{"compound": "orthorhombic ordered Mg₀.₅Hg₀.₅S", "space_group": "Pmc2₁", "system": "(010) facet, 21.0 Å film", "method": "vdW-DF", "surface EA [eV]": 4.35}
{"compound": "Fe3Co4Al", "space_group": "Im-3m", "method": "r²SCAN", "bulk modulus [GPa]": 202}
{"compound": "tetragonal ordered CaMg₀.₅Zn₁.₅Sn₂", "space_group": "P4̄m2", "method": "r²SCAN", "elastic constant C11 [GPa]": 78.7, "elastic constant C12 [GPa]": 48.3, "elastic constant C13 [GPa]": 27.3, "elastic constant C33 [GPa]": 115, "elastic constant C44 [GPa]": 25.4, "elastic constant C66 [GPa]": 18.9}
{"compound": "monoclinic Ti1 V1 W4", "space_group": "C2/m", "method": "r²SCAN", "magnetisation μ0M [T]": 0.077, "spin polarization at the Fermi level [%]": -21}
{"compound": "zinc-blende InP", "space_group": "F4̄3m", "system": "oxygen–hydrogen defect pair (O_{P}–Hᵢ)", "method": "HSE06", "remark": "O_P–H_i(0) has rearranged away from the named sites; shallow levels aren't counted", "lowest stable net charge [e]": 0}
{"compound": "orthorhombic Hf3 Mn2 Ru1", "space_group": "Cmmm", "method": "r²SCAN", "shear modulus G [GPa]": 83.4, "Young's modulus of elasticity [GPa]": 210, "negative ratio of transverse to axial strain": 0.26, "theoretical density [g cm⁻³]": 12.5, "bulk modulus of elasticity [GPa]": 147, "AU": 0.17}
{"compound": "cubic ordered In₀.₇₅Ga₀.₂₅Bi", "space_group": "P4̄3m", "method": "r2SCAN+rVV10", "EFG tensor eigenvalue Vzz for In [×10²¹ V/m²]": 5.89, "In-site field-gradient asymmetry parameter": 0.00, "In quadrupolar coupling constant CQ (absolute value) [MHz]": 110, "max. NQR freq. (In) [MHz]": 18.3, "EFG tensor eigenvalue Vzz for Ga [×10²¹ V/m²]": 0.00, "EFG tensor eigenvalue Vzz for Bi [×10²¹ V/m²]": 35.7}
{"compound": "monoclinic F8 Nb2 O1", "space_group": "P2/c", "system": "fluorine vacancy, site 4g at 0.46 0.1 0.08", "method": "r2SCAN+rVV10 with HSE06 band edges", "(+1/0) thermodynamic transition level above the valence band edge [eV]": 4.74, "(+1/0) thermodynamic transition level below the conduction band edge [eV]": 1.64}
{"compound": "monoclinic C₈H₁₄CuO₁₂", "space_group": "P2₁", "method": "r2SCAN+rVV10", "opposite-spin valence band edge below the VBM [eV]": 0.30, "fully spin-polarised energy range at the bottom of the conduction band [eV]": 2.76}
{"compound": "tetragonal Cr7 Mo1", "space_group": "I4/mmm", "system": "+1% biaxial strain in the (001) plane", "method": "MACE-MPA-0 (machine-learned potential)", "lowest optical-branch frequency at the BZ center (negative for an imaginary mode) [1/cm]": 152.7}
{"compound": "IrSi/O-terminated diamond(110) metal-semiconductor junction", "method": "r2SCAN with HSE06 band edges", "remark": "this method failed its lab check", "Ec − EF at the interface [eV]": 3.51, "EF − Ev at the interface [eV]": 1.79}
{"compound": "Ca2In2Ga", "space_group": "C2/m", "method": "r²SCAN", "elastic constant C11 [GPa]": 84.5, "elastic constant C12 [GPa]": 21.6, "elastic constant C13 [GPa]": 22.7, "elastic constant C22 [GPa]": 76.4, "elastic constant C23 [GPa]": 35.1, "elastic constant C33 [GPa]": 71.2}
{"compound": "Ta₂Si(101)/PdP₂O₆(210) stack", "method": "r2SCAN+rVV10 with HSE06 band edges", "remark": "this method failed a lab check: a barrier's change between two metals on one substrate", "Ec − EF at the interface [eV]": 2.93, "EF − Ev at the interface [eV]": 1.02}
{"compound": "cubic Cu3 Ni1 Te4", "space_group": "P4̄3m", "method": "LDA", "average volume per atom [Å³/atom]": 21.6}
{"compound": "orthorhombic Ba1 Cu1 S3 Ti1", "space_group": "Cmcm", "method": "r2SCAN shifted to the HSE06 gap", "computed offset of the absorption onset above the band gap [eV]": 0.31, "energy at which direct absorption first reaches 10 per micrometre [eV]": 2.61, "direct-transition absorption coefficient α(589 nm) [per μm]": 0.66, "η_max of an ideal 0.5 μm thick solar cell (direct transitions only) [%]": 16.7}
{"compound": "orthorhombic Be1 Mg1 O4 Si1", "space_group": "Pnma", "method": "r²SCAN", "total (electronic + ionic) dielectric constant": 7.3}
{"compound": "tetragonal Ga5 Ir1 U1", "space_group": "P4/mmm", "experiment": "a = 4.317, c = 6.745 Å", "method": "PBEsol", "lattice parameter a [Å]": 4.287, "c lattice constant [Å]": 6.644, "theoretical density [g cm⁻³]": 10.59, "mean nearest-neighbor separation [Å]": 2.642}
{"compound": "rhombohedral S1 Sn3 Te4 Y8", "space_group": "R3̄m", "method": "r2SCAN+rVV10", "absorptive part of the interband relative permittivity at 3 eV": 7.7, "absorptive part of the interband relative permittivity at 5 eV": 8.0}
{"compound": "tetragonal Al2 Ca1 Ir1 Rh1", "space_group": "P4/nmm", "method": "r²SCAN", "EFG tensor eigenvalue Vzz for Ca [×10²¹ V/m²]": 0.30, "Ca-site field-gradient asymmetry parameter": 0.00, "Ca quadrupolar coupling constant CQ (absolute value) [MHz]": 0.297, "max. NQR freq. (Ca) [MHz]": 0.064, "EFG tensor eigenvalue Vzz for Rh [×10²¹ V/m²]": 10.8, "Rh-site field-gradient asymmetry parameter": 0.00}
{"compound": "hexagonal Co1 Fe1 Si1", "space_group": "P6̄2m", "method": "r2SCAN with spin–orbit coupling", "magnetic hardness parameter": 1.02, "theoretical maximum energy product [kJ/m³]": 221, "spin-only saturation magnetization μ₀M_s [T]": 1.05}
{"compound": "tetragonal Mg2 Pd2 Sr1", "space_group": "I4/mmm", "system": "(103) facet", "method": "r²SCAN", "work function Φ [eV]": 3.35}
{"compound": "Ba3Sr2Ti5O15", "space_group": "C2/m", "method": "revPBE", "ΔHf [eV/atom]": -2.93}
{"compound": "monoclinic As4 Hf1 Ni2 Pd2 Ti2", "space_group": "Pm", "method": "r2SCAN with spin–orbit coupling", "remark": "The undoped crystal's own electrons and holes change the coefficient by 10 μV/K or more up to 10²⁰ per cm³ at 300 K, up to 10²¹ at 600 K and up to 10²¹ at 900 K, and the second set's often at heavier doping and lower temperature too. Those values, of which some even have their sign reversed, hang on the overlap, and on giving electrons and holes the same relaxation time. r2SCAN can close a real gap. HSE06 gives these bands no gap", "undoped Seebeck coefficient along the third-best conducting direction at 300 K [uV/K]": -19, "undoped Seebeck coefficient along the third-best conducting direction at 600 K [uV/K]": -56, "undoped Seebeck coefficient along the third-best conducting direction at 900 K [uV/K]": -79}
{"compound": "NaCu(SO4)2", "space_group": "C2/m", "method": "r²SCAN", "hole effective mass along the b axis [m₀]": 1.7, "effective mass of holes in a direction inclined at 3° to [101̄] [m₀]": 2.3, "effective mass of holes in a direction inclined at 3° to [101] [m₀]": 12}